Calculated properties

InPSeS3 (P1) was studied in r2SCAN+rVV10, where its stiffness coefficient c45 equals 0.7 GPa, its stiffness coefficient c46 equals 1.8 GPa and its stiffness coefficient c56 equals 0.5 GPa.
Ta3Nb3Ir2 (Pmm2) was studied in r2SCAN, where its stiffness coefficient c44 equals 93.3 GPa, its stiffness coefficient c55 equals 97.3 GPa and its stiffness coefficient c66 equals 95.5 GPa.
C5H4Br2CuN (P2_1/c) was studied in r2SCAN+rVV10, where its stiffness coefficient c11 equals 33.6 GPa, its stiffness coefficient c12 equals 12.0 GPa, its stiffness coefficient c13 equals 7.9 GPa, its stiffness coefficient c22 equals 26.7 GPa, its stiffness coefficient c23 equals 9.4 GPa and its stiffness coefficient c33 equals 25.6 GPa.
Within r2SCAN, calcium copper oxychloride (Ca2CuO2Cl2) (I4/mmm) is found to have a stiffness coefficient c11 of 183 GPa, a stiffness coefficient c12 of 71.9 GPa, a stiffness coefficient c13 of 33.2 GPa, a stiffness coefficient c33 of 38.1 GPa, a stiffness coefficient c44 of 29.2 GPa and a stiffness coefficient c66 of 67.8 GPa.
Zn2MoO4(TeO3) (P21) was studied in r2SCAN, where its stiffness coefficient c46 equals 3.6 GPa.
Within r2SCAN+rVV10, V2Te3 (C2/m) is found to have a stiffness coefficient c11 of 103 GPa, a stiffness coefficient c12 of 35.1 GPa, a stiffness coefficient c13 of 22.7 GPa, a stiffness coefficient c22 of 109 GPa, a stiffness coefficient c23 of 25.2 GPa and a stiffness coefficient c33 of 122 GPa.
Within r2SCAN, YAu4 (I4/m) is found to have a stiffness coefficient c11 of 148 GPa, a stiffness coefficient c12 of 115 GPa, a stiffness coefficient c13 of 114 GPa, a stiffness coefficient c33 of 140 GPa, a stiffness coefficient c44 of 42.7 GPa and a stiffness coefficient c66 of 40.0 GPa.
Ti3Co2Ga3 (P-62m) was studied in r2SCAN, where its stiffness coefficient c11 equals 255 GPa, its stiffness coefficient c12 equals 102 GPa, its stiffness coefficient c13 equals 92.2 GPa, its stiffness coefficient c33 equals 222 GPa and its stiffness coefficient c44 equals 101 GPa.
Within r2SCAN+rVV10, CuSeO4·5H2O (P-1) is found to have a stiffness coefficient c11 of 72.3 GPa, a stiffness coefficient c12 of 35.5 GPa, a stiffness coefficient c13 of 28.6 GPa, a stiffness coefficient c22 of 68.6 GPa, a stiffness coefficient c23 of 22.8 GPa and a stiffness coefficient c33 of 44.9 GPa.
Measurements on Mg(OH)2 (P-3m1) find a C11 of 156.7 GPa (brucite, trigonal, single crystal, 300 K, Brillouin scattering), a C12 of 44.4 GPa (brucite (CdI2-type, trigonal), single crystal, 300 K, Brillouin spectroscopy), a C13 of 12 GPa (brucite, trigonal, single crystal, 300 K, Brillouin scattering), a C33 of 46.3 GPa (brucite, trigonal, single crystal, 300 K, Brillouin scattering) and a C44 of 21.7 GPa (brucite, trigonal, single crystal, 300 K, Brillouin scattering). Within r2SCAN+rVV10, brucite magnesium hydroxide is found to have a stiffness coefficient c11 of 177 GPa, a stiffness coefficient c12 of 50.3 GPa, a stiffness coefficient c13 of 16.8 GPa, a stiffness coefficient c33 of 79.0 GPa, a stiffness coefficient c44 of 31.9 GPa and a stiffness coefficient c14 of -2.2 GPa.
V2RhGa (I4/mmm) was studied in r2SCAN, where its stiffness coefficient c11 equals 342 GPa, its stiffness coefficient c12 equals 101 GPa, its stiffness coefficient c13 equals 161 GPa, its stiffness coefficient c33 equals 281 GPa, its stiffness coefficient c44 equals 137 GPa and its stiffness coefficient c66 equals 55.8 GPa.
La2Rh2Cu (Immm) was studied in r2SCAN, where its stiffness coefficient c44 equals 4.9 GPa, its stiffness coefficient c55 equals 10.2 GPa and its stiffness coefficient c66 equals 18.7 GPa.